ceria (CeO2) (Fm-3m): calculated and measured properties

Lattice thermal conductivity at 300 K. Calculations give 14.23 W/(m K) with r²SCAN, 17.67 W/(m K) with Slack's formula on r²SCAN's elastic constants, 13.95 W/(m K) with Boltzmann equation in r²SCAN, 15.24 W/(m K) with Boltzmann equation in PBEsol, 13.9 W/(m K) with Boltzmann equation in r²SCAN+U, 15.45 W/(m K) with GGA-PBEsol, 11.64 W/(m K) with PET-OMat-S (machine-learned potential), 13.36 W/(m K) with Boltzmann equation in the hybrid HSE06, by the Boltzmann equation in HSE06, 14.48 W/(m K) with PET-OMat-S+D3(BJ) (machine-learned potential) and 13.4 W/(m K) with Boltzmann equation in the hybrid HSE06. Measurements give 12.1 W/(m K) (thermal conductivity, ceramic, 99+% pure, density 7.0 g/cm3).

Thermal expansion at 300 K. Calculations give 10.6 10⁻⁶/K with r²SCAN, quasi-harmonic to first order and 10.7 10⁻⁶/K with r²SCAN. In the lab it is 10.6 10⁻⁶/K (cubic), 12.68 10⁻⁶/K (fluorite, 293 to 1473 K, high-temperature XRD) and 13 10⁻⁶/K (cubic, ceramic).

Bulk modulus. Calculations give 196.8 GPa with vdW-DF-cx+U, 173 GPa with rVV10, 195 GPa with r²SCAN+D3, 192.6 GPa with GGA-PBEsol, 201 GPa with RPA, on the r²SCAN structure, 192 GPa with r²SCAN, 183 GPa with vdW-DF3-opt2, 209 GPa with PBE0, 183 GPa with optB86b-vdW, 206 GPa with LDA, 171.9 GPa with GGA-PBE, 192 GPa with r²SCAN+U, 208 GPa with HSE and 187 GPa with vdW-DF-cx. Experiment gives 220 GPa (fluorite) and 230 GPa (cerianite, powder, isothermal, K' assumed 4, diamond anvil cell XRD).

Heat capacity at 300 K. Calculations give 63.6 J/(K mol CeO2) with r²SCAN and 63.6 J/(K mol CeO2) with r²SCAN, quasi-harmonic to first order, at constant pressure, with the electrons' part, if any. Experiment gives 61.5 J/(mol K) (heat capacity, 298 K).

Band gap. Calculations give 3.47 eV with HSE06 with spin-orbit coupling, on the r²SCAN structure, 1.95 eV with revPBE+D3, 1.93 eV with WC, 1.62 eV with vdW-DF2, 4.16 eV with HISS, on the r²SCAN structure, 1.99 eV with revTPSS, 3.56 eV with HSE, 1.78 eV with rVV10, 1.97 eV with LDA, 1.99 eV with SOGGA, 4.63 eV with r²SCAN0, 4.28 eV with HISS, 1.91 eV with PBE+D3 and 1.90 eV with PBEsol+D3. Experiment gives 3.2 eV (cubic), 3.15 eV, 3.19 eV and 3.23 eV (fluorite, diffuse reflectance).

C11. Calculations give 363.9 GPa with r²SCAN, 342 GPa with vdW-DF3-opt2, 363 GPa with MS2, 324.4 GPa with GGA-PBE, 357.8 GPa with GGA-PBEsol, 375 GPa with LDA, 318.5 GPa with SevenNet-l3i5 (machine-learned potential), 402 GPa with HSE, 347 GPa with revTPSS, 334.8 GPa with PET-OMat-S (machine-learned potential), 373 GPa with B3LYP, 419 GPa with HSEsol, 403 GPa with PBE0 and 367.3 GPa with r²SCAN+rVV10. Experiment gives 403 GPa (fluorite, single crystal, 298 K).

Transverse speed of sound. Calculations give 3.181 km/s with PET-OMat-S (machine-learned potential), 3.434 km/s with LDA, 3.08 km/s with SevenNet-l3i5 (machine-learned potential), 3.363 km/s with r²SCAN+rVV10, 3.078 km/s with GGA-PBE, 3.407 km/s with vdW-DF-cx+U, 3.055 km/s with rev-vdW-DF2, 3.329 km/s with GGA-PBEsol, 3.376 km/s with HSE, 3.32 km/s with r²SCAN, from the elastic constants, 3.298 km/s with rVV10+U and 3.316 km/s with r²SCAN. Measurements give 3.39 km/s (cubic fluorite, ceramic, ultrasonic time of flight in Paris-Edinburgh press).

Formation energy. Calculations give -3.624 eV/atom with MACE-MPA-0 (machine-learned potential), -3.38 eV/atom with revPBE+D3, -3.838 eV/atom with LDA, -3.718 eV/atom with r²SCAN, -3.772 eV/atom with r²SCAN+D4, -3.728 eV/atom with r²SCANh, -3.43 eV/atom with GGA-PBE, -3.503 eV/atom with GGA-PBEsol, -3.771 eV/atom with r²SCAN+rVV10, -3.468 eV/atom with HSE, -3.496 eV/atom with PBE0, -3.29 eV/atom with RPBE, -3.425 eV/atom with MS-PBEl and -3.411 eV/atom with BEEF-vdW, with its ensemble's spread. In the lab it is -1088.7 kJ/mol, or -3.7612 eV/atom (formation enthalpy, cerianite, 298.15 K) and -1091 kJ/mol, or -3.769 eV/atom (formation enthalpy).

Volume. Calculations give 13.9 Å³/atom with rVV10, 13.59 Å³/atom with rev-vdW-DF2, 13.53 Å³/atom with vdW-DF-cx+U, 13.83 Å³/atom with optB88-vdW+U, 13.4 Å³/atom with r²SCAN, 13.08 Å³/atom with HSE, 13.11 Å³/atom with GGA-PBEsol, 12.8 Å³/atom with HSE06+D3, 13.34 Å³/atom with MACE-MPA-0+D3(BJ) (machine-learned potential), 13.09 Å³/atom with PBE0, 13.3 Å³/atom with r²SCAN+D3, 13.32 Å³/atom with r²SCAN+D3(BJ)-ATM, 13.57 Å³/atom with MACE-MPA-0 (a learned potential that was trained on PBE), at its own relaxed structure and not DFT's and 13.6 Å³/atom with GGA-PBE. Measurements give 13.20 Å³/atom (diffraction), 13.19 Å³/atom (295 K, diffraction) and 13.18 Å³/atom (298 K, diffraction).

Shear modulus. Calculations give 71.4 GPa with rVV10, 82.8 GPa with PBE0, 64.6 GPa with revPBE, 80.23 GPa with GGA-PBEsol, 78 GPa with revTPSS, 81.1 GPa with r²SCAN+rVV10, 65.92 GPa with GGA-PBE, 87.27 GPa with LDA, 63.3 GPa with vdW-DF2, 78 GPa with r²SCAN, 81.7 GPa with vdW-DF-cx+U, 82.7 GPa with HSE, 79 GPa with MS2 and 89.9 GPa with HSE06+D3. Experiment gives 82.7 GPa (cubic fluorite, ceramic, ultrasonic shear sound speed and XRD density).